Calculated properties

| compound | space group | system | method | remark | result | experimental value |
|---|---|---|---|---|---|---|
| monoclinic N1 Sb1 Sr2 Zn1 | P2_1/m | - | HSE06 with spin–orbit coupling | - | intrinsic conductivity per unit relaxation time (σ/τ) at T = 600 K 0.00061 ×10¹⁸ per Ω m s; intrinsic conductivity per unit relaxation time (σ/τ) at T = 900 K 0.028 ×10¹⁸ per Ω m s | - |
| trigonal Bi1 Ca1 O6 Sb1 | P-31c | - | r2SCAN with spin–orbit coupling | - | SOC-induced valence-band spin splitting 0.00 meV; linear-in-k valence-band spin-splitting parameter 0.00 eV Å; energy separation of the spin-split conduction bands 0.00 meV; conduction-band spin-splitting coefficient α 0.00 eV Å | - |
| Ag3F4 | I-42d | - | r²SCAN | - | B/G 4.53; P-wave velocity V_P 3.29 km s⁻¹; sound velocity v_T (shear mode) 1.36 km s⁻¹; Debye velocity 1.54 km s⁻¹; Debye temp. 192 K; minimum lattice thermal conductivity κ_min 0.59 W m-1 K-1 | - |
| rhombohedral Au6 Ba8 Sr1 | R-3 | - | r2SCAN+rVV10 | - | computed band gap E_g 0.00 eV | - |
| cubic gallium orthoniobate (GaNbO4) | F-43m | -0.75% uniaxial strain along [110] | r²SCAN | - | atomic volume 24.9 Å3/atom | unstrained GaNbO4 (C2): volume 12.59 Å³/atom (diffraction) |
| rhombohedral ordered Mg0.5Cd0.5Te | R3m | Te-on-Cd antisite defect (TeCd) | r2SCAN+rVV10 with HSE06 band edges | further charges may be stable | (2+/+) double donor level above the valence band 0.24 eV; (2+/+) double donor level below the conduction band 1.97 eV; (+/0) donor level above the valence band 0.64 eV; (+/0) donor level below the conduction band 1.57 eV; (0/2−) transition level above the valence band 1.53 eV; (0/2−) transition level below the conduction band 0.69 eV | - |
| monoclinic Cl3 K1 Na1 Tl1 | P2_1/m | - | r2SCAN+rVV10 | - | atomic volume 31.7 Å3/atom | - |
| trigonal F6 Sn1 Zn2 | P-31m | hole-type charge carriers | HSE06 with spin–orbit coupling | - | Seebeck coefficient at 900 K and a carrier concentration of 1e+18 cm⁻³ 723 μV/K; Seebeck coefficient at 900 K and a carrier concentration of 1e+19 cm⁻³ 525 μV/K; Seebeck coefficient at 900 K and a carrier concentration of 1e+20 cm⁻³ 330 μV/K; Seebeck coefficient at 900 K and a carrier concentration of 1e+21 cm⁻³ 154 μV/K | - |
| hexagonal Bi1 C2 Ga1 Zr4 | P-6m2 | - | r²SCAN | - | ratio of absorption cross-section to particle volume for a small sphere suspended in water at wavelengths of 400 to 700 nm 17 μm²/μm³; ratio of absorption cross-section to particle volume for a small sphere suspended in water at wavelengths of 700 to 1350 nm 5.5 μm²/μm³ | - |
| orthorhombic ordered ZnS0.2Te0.8 | Imm2 | - | PBEsol | - | computed band gap E_g 0.94 eV | - |
| triclinic Ag2 As1 Cl8 Rb1 | P-1 | - | r2SCAN+rVV10 | - | electron occupation of the 4p subshell per arsenic atom 2.3; electron occupation of the 3p subshell per chlorine atom 5.4; mean energy of the filled chlorine 3p states measured from the Fermi level -2.64 eV | - |
| FrAg2CuSe2 | C2/m | - | r2SCAN+rVV10 | - | hole eff. mass (7° from bc-plane normal) 0.40 m0; effective hole mass parallel to b 1.1 m0; effective hole mass along a direction tilted 7° from the c axis 1.4 m0 | - |